Am2O3 (hexagonal, P-3m1, Z = 1) by measurement -> volume of the conventional unit cell 75.34 Å³
Li2CeN2 (P-3m1, 5 atoms per cell) by measurement -> volume of the conventional unit cell 60.22 Å³
ZrSiO4 (scheelite, I41/a, 24 atoms per cell, quenched from high pressure, X-ray diffraction) by measurement -> volume of the conventional unit cell 234.9 Å³
BaCo2P2 (ThCr2Si2-type tetragonal, I4/mmm, Z = 2, powder XRD) by measurement -> volume of the conventional unit cell 179.8 Å³
BN (hexagonal, P63/mmc, Z = 2) by measurement -> volume of the conventional unit cell 35.87 Å³
AgIO3 (Pca21, Z = 8, diffraction) by measurement -> volume of the conventional unit cell 637.7 Å³
Ni3Nb (D022, I4/mmm, Z = 2) by measurement -> volume of the conventional unit cell 97.1 Å³
Al2Gd (Cu2Mg type, Fd-3m, 24 atoms per cell) by measurement -> volume of the conventional unit cell 494.2 Å³
HgS (α (cinnabar), P3121, Z = 3) by measurement -> volume of the conventional unit cell 141 Å³
Ca2SiB2O7 (P-421m, Z = 2, diffraction) by measurement -> volume of the conventional unit cell 244.6 Å³
La3V2N6 (I4/mmm, Z = 2, diffraction) by measurement -> volume of the conventional unit cell 308.3 Å³
RbYP2O7 (P21/c, 44 atoms per cell, 293 K, diffraction) by measurement -> volume of the conventional unit cell 702.4 Å³
DyAu2Si2 (ThCr2Si2 type, I4/mmm, Z = 2, X-ray powder diffraction) by measurement -> volume of the conventional unit cell 180.6 Å³
NaAlGe (P4/nmm, Z = 2, diffraction) by measurement -> volume of the conventional unit cell 128.8 Å³
ZrTl4S4 (P-1, 45 atoms per cell, 296 K, diffraction) by measurement -> volume of the conventional unit cell 1184 Å³
As (A7, R-3m, hexagonal axes, 6 atoms per cell) by measurement -> volume of the conventional unit cell 130 Å³
Yb5Ge4 (Pnma, 36 atoms per cell, diffraction) by measurement -> volume of the conventional unit cell 859.7 Å³
KMg2V3Cu2O12 (C2/c, Z = 4, diffraction) by measurement -> volume of the conventional unit cell 985 Å³
ScH2 (fluorite, Fm-3m, 12 atoms per cell, 298 K) by measurement -> volume of the conventional unit cell 109.5 Å³
KPF6 (Pa-3, Z = 4, diffraction) by measurement -> volume of the conventional unit cell 458.3 Å³
TiCoO3 (R-3, hexagonal axes, Z = 6, diffraction) by measurement -> volume of the conventional unit cell 308.1 Å³
TaS2 (1T, P-3m1, Z = 1, 298 K, powder X-ray diffraction) by measurement -> volume of the conventional unit cell 57.68 Å³
CoH4Cl2O2 (C2/m, 18 atoms per cell, 5 K, diffraction) by measurement -> volume of the conventional unit cell 216.3 Å³
Pb (fcc, Fm-3m, 4 atoms per cell, 298 K) by measurement -> volume of the conventional unit cell 119.8 Å³